DFT results

Formula	Symmetry	System	Functional	Remark	Result	experimental value
ZrTe5	Cmcm	-	DFT (PBE)	-	total magnetic moment per atom 0.00 μB/atom	-
NiGa	Pm-3m	on the lattice of RuGa	DFT (PBEsol)	-	⟨dNN⟩ 2.589 Å; ⟨d⟩ from the Ni site to its 8 NNs 2.589 Å	-
KAg₃Se₂	C2/m	-	r2SCAN+rVV10	-	heat of formation -0.50 eV atom⁻¹	-
rock-salt SrTe	Fm-3m	-3% uniaxial strain along [001]	HSE06@PBE	-	calculated minimum direct band gap 3.134 eV	unstrained SrTe (Fm-3m): smallest direct gap 3.6 eV (optical spectroscopy)
FeCl₃	C2/m	-	r2SCAN meta-GGA	-	highest magnetic moment on any atom 3.78 μ_B; magnetization 0.00 T; FM stabilisation energy against the most favourable competing order -8 meV per magnetic atom	FeCl3 (rhombohedral): ordered moment 4.3 μB (for Fe, neutron diffraction)
B33 ZrNi	Cmcm	-	DFT (PBE)	-	calculated energy band gap 0.00 eV	band gap 0 eV (CrB type, a metal, no gap)
Ru₃Al	Immm	-	r2SCAN meta-GGA	-	heat of formation -0.17 eV atom⁻¹	-
ordered Sc₀.₅Al₀.₅N	R3m	-	DFT-LDA	doubtful	hole effective mass (harmonic mean over directions) 3.944 mₑ	-
C54-TiSi₂	-	-0.75% uniaxial deformation along [010]	DFT (PBEsol)	-	mean atomic volume 13.7 Å³/atom	unstrained TiSi2 (Fddd): volume 14.14 Å³/atom (diffraction)
Y₃Au₂	R3̄	-	r2SCAN meta-GGA	-	volumetric mass density 8.48 g/cm^3; decomposition energy (negative if stable) 41 meV/atom; energy of cohesion 4.61 eV atom⁻¹; total density of states (TDOS) at EF 0.93 per eV per atom	-
Na4GaS3	I-4	-	r2SCAN meta-GGA	-	mean atomic volume 23.2 Å³/atom	-
K₃Be₂F₇	P2₁/c	-	r2SCAN+rVV10	-	volumetric mass density 2.39 g/cm^3; decomposition energy (negative if stable) 26 meV/atom; energy of cohesion 4.75 eV atom⁻¹	-
MnCl₃	R3	-	r2SCAN+rVV10	-	conduction-band density of states effective mass 20.52 mₑ; m*e along the lightest axis 16.21 mₑ; largest principal value of the conduction-band effective mass tensor 27.46 mₑ; energy of the next band above the CBM at the same k-point, relative to the CBM 0.08 eV; DOS effective mass md* for holes 26.83 mₑ; minimum eigenvalue of the hole effective-mass tensor 15.27 mₑ	-
ZnSiN₂	R3m	(112̄0)-plane biaxial strain: +3%	DFT (PBEsol)	-	a 3.112 Å; lattice parameter c 15.94 Å; volumetric mass density 4.634 g/cm^3; ⟨dNN⟩ 1.790 Å; shortest center-to-vertex distance in the N coordination polyhedron 1.668 Å; maximum first-shell bond length around nitrogen 2.185 Å	-
LuNiSi	P6̄2m	-	r2SCAN meta-GGA	-	bulk modulus K 132 GPa	-
antifluorite Li₂Te	-	-	DFT (PBEsol)	-	mean atomic volume 22.3 Å³/atom	volume 22.93 Å³/atom (diffraction)
Ba2MgInBi4	Cm	-	r2SCAN meta-GGA	-	total magnetic moment per atom 0.00 μB/atom	-
ScPtP	Pnma	-	r2SCAN meta-GGA	-	heat of formation -1.35 eV atom⁻¹	-
AgHg₂Te₂I	Imm2	-	HSE06+D3	-	calculated minimum direct band gap 0.66 eV; volumetric mass density 7.27 g/cm^3; decomposition energy (negative if stable) 69 meV/atom	-
BiAsTe	P2₁/m	-	DFT (PBE)	-	mean atomic volume 31.6 Å³/atom	-
TaPO₂N₂	I4₁md	compare: mixture	RPBE against the same mixture	-	RPBE reaction energy for formation from the competing phases 71 meV/atom	-
CaNi₂As₂	I4/mmm	-	vdW-DF	-	heat of formation -0.59 eV atom⁻¹	-
half-Heusler ScNiSb	F-43m	-	r2SCAN meta-GGA	-	mean atomic volume 18.8 Å³/atom	-
KLi₂BN₂	I4/mmm	-	r2SCAN meta-GGA	-	calculated energy band gap 3.88 eV	-
LaIrGe₂	Immm	-	DFT (PBEsol)	-	mean atomic volume 20.0 Å³/atom	-
TiWRuAg	P4mm	-	DFT (PBEsol)	-	direction-averaged ρλ 15.49 10⁻¹⁶ Ω m²; (ρλ)_ab 11.59 10⁻¹⁶ Ω m²; ρ0λ along c 47.38 10⁻¹⁶ Ω m²; Hill-averaged Poisson ratio 0.331; speed of sound (longitudinal, polycrystalline) 4.848 km s⁻¹; isotropic aggregate VS 2.438 km s⁻¹	-
Y₂Te₃	C2/m	-	derived from a search for surface states (r2SCAN)	-	semilocal Eg(surface)/Eg(bulk) 100 %	-
MgH2F4	Fdd2	-	r2SCAN meta-GGA	-	total magnetic moment per atom 0.00 μB/atom	-
Cs₂NaAlP₂	Ibam	-	r2SCAN meta-GGA	-	maximum Brillouin figure of merit n⁷p²/(ρv) 436.4 10⁻⁹ m² s/kg; pressure coefficient of the mean refractive index 24.59 10⁻³ per GPa; largest stress-optical coefficient 17.01 per TPa; maximum acousto-optic figure of merit M2 for longitudinal waves 42.9 10⁻¹⁵ s³/kg	-
Rb₂NaP	P6₃/mmc	-	a learned potential, harmonic, on a structure that the potential relaxed and DFT didn't	-	minimum optical mode frequency at Γ from a machine-learning force field (MLFF, imaginary modes negative) 53 cm^-1; highest Γ-point phonon frequency without LO-TO splitting (machine-learning potential) 180 cm^-1; lowest cell-doubling zone-boundary phonon frequency (MLIP, imaginary modes shown as negative) 29 cm^-1; imaginary soft-mode frequency from an ML potential (most negative value, 0 if none) 0 cm^-1; upper limit of the phonon spectrum predicted by an ML potential 212 cm^-1; mean phonon frequency ⟨ω⟩ (MLIP) 108 cm^-1	-
NiWO₄	P2/c	-	DFT (PBEsol)	-	heat of formation -1.73 eV atom⁻¹	formation enthalpy -1127 kJ/mol
Ag2CuSn	Pmm2	at 5 GPa	DFT (PBE)	-	mean atomic volume 17.0 Å³/atom	-